Computed values

Formula, Space group, expt., Method, Remark, Theoretical energy band gap [eV]
Ho3GaS6, Cmc21, "band gap = 3.03 eV (powder, optical absorption edge)", TASK, 4f levels left out, 3.27
RbNp₂S₆, "Immm, orthorhombic", -, HSE, -, 0.00